DFT results

[HSE06] ordered NaIn0.5Ga0.5Te2 (space group No. 82): calculated band gap = 2.21 eV
[r2SCAN] MnSnSb(010) (space group No. 69), outermost layer a half-occupied layer of Sb, subsurface Sn: tensile surface stress averaged over directions = 0.6 N/m
[r2SCAN] Ni8Al2P (space group No. 71): plasma frequency = 3.52 eV, rms Fermi velocity = 3.09 ×10⁵ m/s, resistivity times mean free path = 14.2 ×10⁻¹⁶ Ω m², lowest plasma frequency = 2.89 eV, highest plasma frequency = 3.83 eV, resistivity times mean free path along best axis = 11.4 ×10⁻¹⁶ Ω m²
[r2SCAN+D3(BJ)] Sb2Te3 (space group No. 12): volume = 33.3 Å³ per atom [expt.: Sb2Te3 (R-3m): volume = 31.97 Å³/atom (302 K, diffraction)]
[HSE06] CaAuZn2Si (space group No. 107): volume = 19.1 Å³ per atom
[LAK] rocksalt ScN (space group No. 225), neutral N_i, 32-atom cell (remark: doubtful: a missing or small moment may come from starting with too little spin, or none): density of states within about 0.4 eV of the Fermi level = 0.152 states/eV per atom
[r2SCAN] Y2ZrPt9 (space group No. 123): mean interband ε2 from 800 to 2500 nm = 15
[r2SCAN+rVV10] Ba2CuAs3 (space group Fmmm): states at the Fermi level per eV per atom of its element (Ba 5d) = 0.13, states at the Fermi level per eV per atom of its element (Cu 3d) = 0.070, states at the Fermi level per eV per atom of its element (As 4s) = 0.036, states at the Fermi level per eV per atom of its element (As 4p) = 0.39
[r2SCAN] MgSn3 (space group No. 139): states at the Fermi level per eV per atom of its element (Sn 5s) = 0.094, states at the Fermi level per eV per atom of its element (Sn 5p) = 0.46
[rMS-RPBEl] InSn2 (space group No. 139) (remark: doubtful: it includes the strain energy of another functional's geometry): formation energy = 0.01 eV per atom
[r2SCAN] TiIn2(001) (space group No. 141): surface energy = 0.91 J/m²
[r2SCAN+U+rVV10 shifted to the HSE06 gap] CsGeVCl6 (space group No. 149): refractive index at long wavelengths = 1.87, electronic permittivity = 3.48, refractive index at 589 nm = 1.68, birefringence at long wavelengths = 0.145, birefringence at 589 nm = 0.049, onset of direct absorption at 1 per μm = 1.97 eV
[r2SCAN] LaYGe2 (space group Amm2): interband ε2 (3 eV) = 14, interband ε2 (5 eV) = 8.5
[r2SCAN+rVV10] non-crystalline (HfO2)0.667(Al2O3)0.111(ZrO2)0.156(SiO2)0.067 (remark: a learned potential made the glass): density = 7.49 g/cm³
[r2SCAN with HSE06 band edges] 2-MnP4, As_P, site 2i at 0.3 0.65 0.42: emission width at 300 K (hole capture at charge -1) = 0.36 eV
[HSE06] Ca2PtAuP2 (space group No. 187), +1.5% biaxial strain in the (001) plane: volume = 20.9 Å³ per atom